With DFT-r2SCAN, we obtain for As2 Cd1 (#98) an average linear thermal expansion coefficient at 300 K of 9.152 10⁻⁶/K, a Grüneisen coefficient at a temperature of 300 K of 0.775, a constant-pressure heat capacity at 300 K of 71.79 J/(mol K) and a S(298.15 K) of 117.12 J/(mol K).
With DFT-r2SCAN, we obtain for Nb6PdRh (Pm-3) an average linear thermal expansion coefficient at 300 K of 6.229 10⁻⁶/K, a Grüneisen coefficient at a temperature of 300 K of 1.629, a constant-pressure heat capacity at 300 K of 196.56 J/(mol K) and a S(298.15 K) of 274.40 J/(mol K).
With DFT-PBEsol, we obtain for cubic MgO2 an average linear thermal expansion coefficient at 300 K of 8.610 10⁻⁶/K, a Grüneisen coefficient at a temperature of 300 K of 1.133, a constant-pressure heat capacity at 300 K of 54.42 J/(mol K) and a S(298.15 K) of 42.72 J/(mol K).
Calculations on chalcopyrite CuBSe2 with PET-OMAD-S (machine-learned potential) yield an average linear thermal expansion coefficient at 300 K of 7.829 10⁻⁶/K, a Grüneisen coefficient at a temperature of 300 K of 1.056, a constant-pressure heat capacity at 300 K of 85.56 J/(mol K) and a S(298.15 K) of 108.32 J/(mol K).
Calculations on MgGePN (I212121) with PET-OMAD-S (machine-learned potential) yield an average linear thermal expansion coefficient at 300 K of 6.126 10⁻⁶/K, a Grüneisen coefficient at a temperature of 300 K of 0.764, a constant-pressure heat capacity at 300 K of 81.20 J/(mol K) and a S(298.15 K) of 86.24 J/(mol K).
Calculations on Cu2 Ga1 In1 S4 (#82) with DFT-PBEsol yield an average linear thermal expansion coefficient at 300 K of 7.276 10⁻⁶/K, a Grüneisen coefficient at a temperature of 300 K of 0.913, a constant-pressure heat capacity at 300 K of 182.16 J/(mol K) and a S(298.15 K) of 250.72 J/(mol K).
Calculations on wurtzite AlAs (#186) with PET-OMAD-S (machine-learned potential) yield an average linear thermal expansion coefficient at 300 K of 2.561 10⁻⁶/K, a Grüneisen coefficient at a temperature of 300 K of 0.330, a constant-pressure heat capacity at 300 K of 44.36 J/(mol K) and a S(298.15 K) of 57.00 J/(mol K). In experiments on AlAs (F-43m), the linear thermal expansion coefficient is 5.2 10⁻⁶/K (300 K) and the Grüneisen parameter is 0.66 (high-temperature value, thermal expansion). In experiments on AlAs (cubic, F-43m), the standard entropy is 60.2 J/(mol K) (298 K). In experiments on AlAs (zincblende, F-43m), the heat capacity is 45.8 J/(mol K) (single crystal).
Calculations on S1 Se3 Si4 Zr4 (#107) with DFT-PBEsol yield an average linear thermal expansion coefficient at 300 K of 8.185 10⁻⁶/K, a Grüneisen coefficient at a temperature of 300 K of 1.310, a constant-pressure heat capacity at 300 K of 271.9 J/(mol K) and a S(298.15 K) of 310.2 J/(mol K).
Calculations on Ca4 F3 H5 (#215) with PET-OMAD-S (machine-learned potential) yield an average linear thermal expansion coefficient at 300 K of 14.60 10⁻⁶/K, a Grüneisen coefficient at a temperature of 300 K of 1.299, a constant-pressure heat capacity at 300 K of 199.1 J/(mol K) and a S(298.15 K) of 203.9 J/(mol K).
Calculations on Ge4 Mg3 Sr5 (#215) with PET-OMAD-S (machine-learned potential) yield an average linear thermal expansion coefficient at 300 K of 20.00 10⁻⁶/K, a Grüneisen coefficient at a temperature of 300 K of 1.516, a constant-pressure heat capacity at 300 K of 297.7 J/(mol K) and a S(298.15 K) of 487.8 J/(mol K).
Calculations on rock-salt YS with PET-OMAD-S (machine-learned potential) yield an average linear thermal expansion coefficient at 300 K of 11.68 10⁻⁶/K, a Grüneisen coefficient at a temperature of 300 K of 1.812, a constant-pressure heat capacity at 300 K of 46.44 J/(mol K) and a S(298.15 K) of 58.60 J/(mol K).
With PET-OMAD-S (machine-learned potential), we obtain for chalcopyrite CdGeP2 (#122) an average linear thermal expansion coefficient at 300 K of 5.132 10⁻⁶/K, a Grüneisen coefficient at a temperature of 300 K of 0.656, a constant-pressure heat capacity at 300 K of 89.64 J/(mol K) and a S(298.15 K) of 123.12 J/(mol K). Measurements on it find a linear thermal expansion coefficient of 3.2 10⁻⁶/K (300 K) and a standard entropy of 135.6 J/(mol K).
With PET-OMAD-S (machine-learned potential), we obtain for antiperovskite Mg3NBi an average linear thermal expansion coefficient at 300 K of 14.52 10⁻⁶/K, a Grüneisen coefficient at a temperature of 300 K of 1.524, a constant-pressure heat capacity at 300 K of 112.70 J/(mol K) and a S(298.15 K) of 137.60 J/(mol K).
Calculations on N3 Ta1 W2 (#155) with PET-OMAD-S (machine-learned potential) yield an average linear thermal expansion coefficient at 300 K of 6.131 10⁻⁶/K, a Grüneisen coefficient at a temperature of 300 K of 1.991, a constant-pressure heat capacity at 300 K of 121.20 J/(mol K) and a S(298.15 K) of 126.36 J/(mol K).
Calculations on Al1 B2 (#191) with PET-OMAD-S (machine-learned potential) yield an average linear thermal expansion coefficient at 300 K of 12.07 10⁻⁶/K, a Grüneisen coefficient at a temperature of 300 K of 2.075, a constant-pressure heat capacity at 300 K of 48.96 J/(mol K) and a S(298.15 K) of 36.39 J/(mol K). In the lab, it shows a heat capacity of 43.64 J/(mol K) (Al1 B2 type) and a standard entropy of 34.73 J/(mol K) (298.15 K).
With PET-OMAD-S (machine-learned potential), we obtain for Al8 Cu3 Ir1 (#89) an average linear thermal expansion coefficient at 300 K of 15.74 10⁻⁶/K, a Grüneisen coefficient at a temperature of 300 K of 2.018, a constant-pressure heat capacity at 300 K of 284.6 J/(mol K) and a S(298.15 K) of 364.8 J/(mol K).
Calculations on SrMg5N2Sb2 (I4/mmm) with DFT-r2SCAN yield an average linear thermal expansion coefficient at 300 K of 14.85 10⁻⁶/K, a Grüneisen coefficient at a temperature of 300 K of 1.714, a constant-pressure heat capacity at 300 K of 226.8 J/(mol K) and a S(298.15 K) of 279.5 J/(mol K).
With DFT-PBEsol, we obtain for rock-salt RbH (remark: doubtful) an average linear thermal expansion coefficient at 300 K of 37.78 10⁻⁶/K, a Grüneisen coefficient at a temperature of 300 K of 1.126, a constant-pressure heat capacity at 300 K of 40.64 J/(mol K) and a S(298.15 K) of 62.94 J/(mol K).
Calculations on Y3ScS4 (Pm-3m) with DFT-r2SCAN yield an average linear thermal expansion coefficient at 300 K of 12.46 10⁻⁶/K, a Grüneisen coefficient at a temperature of 300 K of 1.996, a constant-pressure heat capacity at 300 K of 189.28 J/(mol K) and a S(298.15 K) of 241.04 J/(mol K).
With DFT (LDA), we obtain for NaCl-type GaN an average linear thermal expansion coefficient at 300 K of 12.10 10⁻⁶/K, a Grüneisen coefficient at a temperature of 300 K of 2.521, a constant-pressure heat capacity at 300 K of 40.82 J/(mol K) and a S(298.15 K) of 38.80 J/(mol K). Experimentally, GaN (P63mc) has a standard entropy of 36.4 J/(mol K) (at 298 K, by low-temperature heat-capacity calorimetry). Experimentally, GaN (hexagonal, P63mc) has a linear thermal expansion coefficient of 5.59 10⁻⁶/K. Experimentally, GaN (wurtzite, P63mc) has a heat capacity of 35.3 J/(mol K) (300 K).
Calculations on ordered Ga0.5Al0.5Sb (#122) with DFT-r2SCAN (remark: doubtful: differences from other cells or methods may come from unequal k-meshes, smearings or other settings) yield an average linear thermal expansion coefficient at 300 K of 5.223 10⁻⁶/K, a Grüneisen coefficient at a temperature of 300 K of 0.648 and a S(298.15 K) of 70.26 J/(mol K).
Calculations on MgO (F-43m) with PET-OMAD-S (machine-learned potential) yield an average linear thermal expansion coefficient at 300 K of 5.338 10⁻⁶/K, a Grüneisen coefficient at a temperature of 300 K of 0.747, a constant-pressure heat capacity at 300 K of 36.90 J/(mol K) and a S(298.15 K) of 30.42 J/(mol K). When MgO (Fm-3m) is measured, the linear thermal expansion coefficient is 14 10⁻⁶/K (ceramic, average), the Grüneisen parameter is 1.6, the heat capacity is 37.2 J/(mol K) (298 K, microcrystal) and the standard entropy is 6.55 cal/(mol K) (298 K, heat capacity integration).
Calculations on Fe1 Si1 (#166) with DFT-PBEsol yield an average linear thermal expansion coefficient at 300 K of 9.086 10⁻⁶/K, a Grüneisen coefficient at a temperature of 300 K of 2.058, a constant-pressure heat capacity at 300 K of 42.92 J/(mol K) and a S(298.15 K) of 39.04 J/(mol K). When Fe1 Si1 (P213) is measured, the linear thermal expansion coefficient is 13 10⁻⁶/K (298 K), the heat capacity is 48.5 J/(mol K) (298 K) and the standard entropy is 11 cal/(mol K) (298 K).
Calculations on F1 H3 Sr2 (#224) with DFT-r2SCAN yield an average linear thermal expansion coefficient at 300 K of 14.57 10⁻⁶/K, a Grüneisen coefficient at a temperature of 300 K of 1.267, a constant-pressure heat capacity at 300 K of 95.94 J/(mol K) and a S(298.15 K) of 111.90 J/(mol K).